Computed values

Ti-Mn-Sn compound Ti3Mn2Sn3 in Cmcm by DFT (r2SCAN) -> V/N 18.3 A^3/atom
cesium gold sulfide (CsAu3S2) in P-3m1 by DFT (r2SCAN) -> V/N 30.0 A^3/atom; vs expt.: volume = 28.11 Å³/atom (diffraction)
TiP-type ZrAs in P63/mmc, +2% biaxial strain in the (0001) plane by PET-MAD-S 1.6 (machine-learned potential) -> V/N 20.9 A^3/atom; vs expt.: unstrained ZrAs (P63/mmc): volume = 20.16 Å³/atom (diffraction)
B4P2O11 in C2 by DFT (r2SCAN) -> V/N 14.9 A^3/atom
beta-LiAl, +1.5% axial strain in the [111] direction by DFT-PBEsol -> V/N 16.0 A^3/atom
Hg4Nb3S6 in P-62m by DFT (r2SCAN) -> V/N 20.6 A^3/atom
TiWHfC in P-6m2 by PET-OMAD-S (machine-learned potential) -> V/N 14.7 A^3/atom
Hf2Si in I4/mcm by DFT (r2SCAN) -> V/N 18.5 A^3/atom
AlB2-type ScB2 by PBE+SOC -> V/N 10.1 A^3/atom; vs expt.: volume = 10.08 Å³/atom (diffraction)
BeS in P42/mnm by hybrid DFT (HSE06) -> V/N 15.0 A^3/atom
B2 MgAu in Pm-3m by DFT (r2SCAN) -> V/N 17.5 A^3/atom; vs expt.: volume = 17.48 Å³/atom (diffraction)
barium calcium gold arsenide (BaCa2Au2As2) in Immm, ISPIN = 1 by DFT-PBE -> V/N 26.4 A^3/atom
SiSn in I-4m2 by GFN1-xTB (tight binding) -> V/N 18.9 A^3/atom
zirconium ruthenium carbide (Zr2RuC) in P63/mmc by DFT-PBEsol -> V/N 15.2 A^3/atom
beta-CaAlF5 by DFT (r2SCAN) -> V/N 12.9 A^3/atom; vs expt.: CaAlF5 (C2/c): volume = 13.09 Å³/atom (diffraction)
KNbS2 in P63/mmc by PET-OMAD-S (machine-learned potential) -> V/N 19.5 A^3/atom; vs expt.: volume = 19.65 Å³/atom (diffraction)
B2NP in P3m1, ε_biax = +1.5% in the (0001) plane by PET-OMat-S (machine-learned potential) -> V/N 9.0 A^3/atom
cesium sodium fluoride (CsNaF2) in R-3m, ε_biax = +1% in the (0001) plane by DFT-PBE -> V/N 20.4 A^3/atom
zirconium chloride (ZrCl4) in Pca21 by HSE06+D3 -> V/N 26.8 A^3/atom; vs expt.: ZrCl4 (P2/c): volume = 27.82 Å³/atom (diffraction)
Sc-W-Os compound Sc2WOs3 in P63/mmc by DFT (r2SCAN) -> V/N 17.0 A^3/atom
Au-Ag-Sn compound Au2AgSn in P-6m2 by AM05 -> V/N 21.2 A^3/atom
Ti3Ni3CdSi2 in Amm2 by MACE-MPA-0 (machine-learned potential) -> V/N 14.1 A^3/atom
TlMnIO6 in P312 by DFT (r2SCAN) -> V/N 15.4 A^3/atom
MgTiO3 in P4mm, at 15 GPa by DFT (LDA) -> V/N 10.3 A^3/atom; vs expt.: MgTiO3 (R-3) at ambient pressure: volume = 10.25 Å³/atom (diffraction)
Rb3Mo2O6F3 in Cm by DFT (r2SCAN) -> V/N 16.6 A^3/atom
PdAsSe in P213 by DFT-PBE -> V/N 19.7 A^3/atom; vs expt.: volume = 18.87 Å³/atom (diffraction)
Cs-Li-Sn compound CsLiSn2 in Fd-3m by DFT (r2SCAN) -> V/N 38.5 A^3/atom
B1 SrO, under an applied pressure of 3 GPa by PET-OMAD-S (machine-learned potential) -> V/N 16.3 A^3/atom; vs expt.: SrO (Fm-3m) at ambient pressure: volume = 17.01 Å³/atom (diffraction)
scandium lithium germanide (ScLiGe) in P63mc by DFT (r2SCAN) -> V/N 17.1 A^3/atom
Sr2H3Br in P-3m1 by r2SCAN+rVV10 -> V/N 17.7 A^3/atom
ZrRhP in Pnma by DFT (r2SCAN) -> V/N 15.3 A^3/atom
manganese tantalum oxide (MnTaO4) in I41md by DFT (r2SCAN) -> V/N 11.1 A^3/atom